crystal; symmetry; system; expt.; method; mean electronic relative permittivity; mean linear thermal expansion coefficient at 300 K [10⁻⁶/K]; mean Grüneisen parameter at 300 K; heat capacity at constant pressure at 300 K [J/(mol K)]; entropy at 298.15 K [J/(mol K)]; long-wavelength refractive index (mean over directions)
ordered SrTe0.25Se0.75; Pm-3m; -; -; GGA-PBEsol; 5.644; 15.34; 1.516; 49.66; 84.96; 2.376
Cs2RbI3; P-3m1; -; -; GGA-PBEsol; 3.450; 53.45; 2.261; 165.06; 365.64; 1.857
Al3P2N; Cmc21; -; -; GGA-PBEsol; 8.146; 2.956; 0.519; 115.44; 107.88; 2.854
ordered Mg0.5Zn0.5F2; I41md; -; Mg0.5Zn0.5F2 (phase not stated): refractive index = 1.4 (at 589 nm, middle principal value); GGA-PBEsol; 2.266; 8.810; 0.903; 63.48; 66.18; 1.506
smithsonite (zinc carbonate) (ZnCO3); R-3c; -; linear thermal expansion coefficient = 23.51 10⁻⁶/K (calcite type, along c, 298 K), heat capacity = 80.17 J/(mol K) (298 K), standard entropy = 82.4 J/(mol K) (smithsonite, 298 K), refractive index = 1.7; GGA-PBEsol; 3.486; 10.87; 1.460; 80.05; 80.85; 1.867
ordered BaSe0.25S0.75; Pm-3m; -; -; GGA-PBEsol; 5.135; 13.60; 1.493; 49.20; 82.10; 2.266
rock-salt magnesium sulfide (MgS); -; -; electronic permittivity = 5.11 (rock-salt), linear thermal expansion coefficient = 14.6 10⁻⁶/K (cubic), heat capacity = 45.6 J/(mol K) (298 K), standard entropy = 50 J/(mol K) (298 K), refractive index = 2.271 (at 589 nm, 298 K); LDA; 5.597; 14.29; 1.621; 45.72; 49.48; 2.366
B6Sb5As; Cm; -; -; GGA-PBEsol; 11.24; 4.449; 0.829; 221.9; 238.7; 3.353
alpha-cesium chloride (CsCl); -; at 6 gigapascals; "CsCl (CsCl structure, Pm-3m) at ambient pressure: linear thermal expansion coefficient = 46.6 10⁻⁶/K (300 K, X-ray); CsCl (Pm-3m) at ambient pressure: electronic permittivity = 2.6, Grüneisen parameter = 1.97 (at normal volume (V/V0 = 1)), heat capacity = 52.5 J/(mol K) (298.15 K); CsCl (cubic, Pm-3m) at ambient pressure: standard entropy = 101.2 J/(mol K) (298 K), refractive index = 1.64 (single crystal, at 589 nm, 298 K)"; LDA; 3.570; 16.11; 1.696; 49.38; 81.38; 1.889
CdAlGaS4; I-4; -; -; GGA-PBEsol; 5.732; 7.487; 0.562; 154.63; 201.95; 2.394